- VMoF6 (R-3): DFT-HSE06 calculated E_gap 2.67 eV
- baddeleyite-type HfO2, lithium–calcium defect pair (Li_i–Ca_Hf): DFT-r2SCAN (remark: the host may rearrange around Ca_Hf–Li_i(+1)) ε(+/−) − Ev 0.09 eV
- orthorhombic Cu1 Mg1 O2 (No. 67), -1.5% uniaxial strain along [010]: DFT-PBEsol calculated E_gap 0.00 eV
- monoclinic As1 O6 Sc1 Zn2 (No. 15): DFT-r2SCAN shear modulus 59.1 GPa, Young's modulus 158 GPa, Poisson ratio 0.34, volumetric mass density 5.22 g cm⁻³, bulk modulus −V(∂P/∂V) 160 GPa, universal anisotropy index A^U 1.8
- hexagonal B1 Br3 (No. 176), at 2 GPa: DD-PBE0 calculated E_gap 5.96 eV
- orthorhombic Ba1 Mg2 O7 Si2 (No. 63): r²SCAN+rVV10 calculated E_gap 4.94 eV
- orthorhombic Cd1 Mg2 Te5 Zn2 (No. 44): DFT-r2SCAN ΔHf -0.74 eV/atom
- tetragonal Pd1 Sn3 Y1 (No. 107): DFT-r2SCAN Y 4d partial density of states at the Fermi level per eV per Y atom 0.39, Pd 4d partial density of states at the Fermi level per eV per Pd atom 0.12, Sn 5s partial density of states at the Fermi level per eV per Sn atom 0.060, Sn 5p partial density of states at the Fermi level per eV per Sn atom 0.19
- zinc-blende BeTe(110)/tetragonal MgAs4(100) junction: r²SCAN+rVV10 with HSE06 band edges VBO (BeTe − MgAs4) -0.33 eV, CBO (BeTe − MgAs4) 0.65 eV
- monoclinic As1 In3 S3 (No. 8): r²SCAN+D4 V/N 27.6 Å³/atom
- Ti5Ir4Pd (P4/mmm): DFT-r2SCAN Ti 3d partial density of states at the Fermi level per eV per Ti atom 1.12, Ir 5d partial density of states at the Fermi level per eV per Ir atom 0.35, Pd 4d partial density of states at the Fermi level per eV per Pd atom 0.33
- trigonal As2 Os3 (No. 164): optB88-vdW ΔHf 0.69 eV/atom
- cubic Cr5 Mg1 S8 (No. 216): DFT-r2SCAN magnetic moment 1.14 μ_B/atom
- PbBi2Nb2O9 (I4/mmm), (103) surface: DFT-r2SCAN (remark: perhaps lowered by a distortion) γ_surf 0.76 J/m2
- monoclinic P3 Rh1 Si3 (No. 4), conduction-band electrons: HSE06 with spin–orbit coupling S (900 K, doping 1e+18 cm⁻³) -715 μV/K, S (900 K, doping 1e+19 cm⁻³) -517 μV/K, S (900 K, doping 1e+20 cm⁻³) -321 μV/K, S (900 K, doping 1e+21 cm⁻³) -138 μV/K
- Ba2Ni9B6 (R-3c): DFT-r2SCAN V/N 12.2 Å³/atom; vs experiment: volume 12.41 Å³/atom (diffraction)